DFT results

Q: What does HSE12s+SOC give for a (010)-oriented surface of ZrNb2C3 (space group Immm, No. 71) (6.8 Å film)?
A: The density of states within about 0.2 eV of the Fermi energy is 0.203 states/eV per atom.

Task: estimate the r²SCAN result for MgLa2N (space group P63/mmc, No. 194) (remark: doubtful).
Answer: density of states within about 0.2 eV of the Fermi energy 0.859 states/eV per atom

Task: estimate the a hybrid's calculation of manganese's light (HSE06 ΔSCF on r2SCAN+U's structure, scaled to measurement) result for CaTe2O5 (space group P42/nbc) (ion: Mn2+).
Answer: E_em(Mn²⁺) 1.99 eV

Task: estimate the PBEsol+DMFT result for ZnTiN2 (space group I-42d, No. 122).
Answer: largest long-lived d-shell local moment in the paramagnetic state 0.000 μ_B and highest instantaneous on-site magnetic moment of the d electrons 1.339 μ_B

Q: What does r2SCAN+rVV10 give for CuAu (101) on anti-CdI2-structured Nb2C (01−11)?
A: The ideal work of separation is 2.93 J m-2, the work of adhesion W_ad (at most 2γ_metal) is 2.81 J m-2, the wetting angle is 0 ° and the interfacial separation is 2.16 Å.

Q: What does r²SCAN give for Ni2MnAl (space group P4/mmm)?
A: The nearest-neighbour Ni–Al distance is 2.51 Å and the nearest-neighbour Ni–Mn distance is 2.51 Å.

Q: What does r²SCAN give for PbAg2SnS4 (space group Imma, No. 74)?
A: The volume per atom is 21 Å3/atom.

Q: What does r²SCAN give for a neutral W monovacancy (V(W)) (site 2 of 2) in W2Ir5Pt (space group Amm2, No. 38) (32-atom cell)?
A: The density of states within about 0.4 eV of the Fermi energy is 0.549 states/eV per atom.

Q: What does r²SCAN give for Na3AuGe4 (space group Pmmn, No. 59)?
A: The real dielectric function ε_1(633 nm) is 4.5 and the absorptive part ε_2 of the complex permittivity for 633 nm light is 12.

Task: estimate the r2SCAN+rVV10 with HSE06 band edges result for BaTiO3 (100) [P4mm] covered by Ca3WO6 (001) [P21/c].
Answer: valence band offset of Ca3WO6 with respect to BaTiO3 -0.54 eV and conduction band offset of Ca3WO6 with respect to BaTiO3 0.79 eV

Q: What does r²SCAN give for CaMgPtIn (space group Amm2, No. 38)?
A: The hyperbolic bandwidth is 0.00 eV and the interband ε_2 averaged over 800–2500 nm is 42.

Q: What does PBEsol give for SrZn2Y (space group Fm-3m)?
A: The density of states within about 0.2 eV of the Fermi energy is 0.687 states/eV per atom, the ⟨v_F⟩ is 4.420 10⁵ m/s, the isotropic shear modulus μ (Hill approximation) is 27.16 GPa, the polycrystalline Young's modulus (Hill) is 67.99 GPa, the elastic stiffness coefficient c11 is 73.12 GPa and the elastic stiffness coefficient c12 is 31.94 GPa.

Q: What does r²SCAN give for Hf2ZrN4 (space group C2/m, No. 12)?
A: The calculated E_gap is 1.3 eV.

Q: What does r²SCAN give for double perovskite Ba2YBiO6?
A: The nearest-neighbour Bi–O distance is 2.09 Å, the nearest-neighbour Y–O distance is 2.21 Å and the nearest-neighbour Ba–O distance is 3.04 Å.

Task: estimate the r²SCAN result for LiTl2AlCl6 (space group Fm-3m, No. 225).
Answer: volume per atom 23 Å3/atom

Q: What does PBEsol give for open-framework Si (Si24)?
A: The isotropic shear modulus μ (Hill approximation) is 46.47 GPa, the polycrystalline Young's modulus (Hill) is 117.2 GPa, the Poisson's ratio (Hill) is 0.261, the empirically predicted hardness H_V is 7.017 GPa and the longitudinal sound velocity v_l (polycrystalline) is 8.151 km s⁻¹.
In experiments on Si (Fd-3m), the shear modulus is 65.97 GPa (298 K), the Young's modulus is 163 GPa, the Poisson's ratio is 0.28 (298 K) and the longitudinal speed of sound is 9 km/s (293 K). In experiments on Si (cubic, Fd-3m), the Knoop hardness is 1150 kgf/mm², or 11.28 GPa (298 K).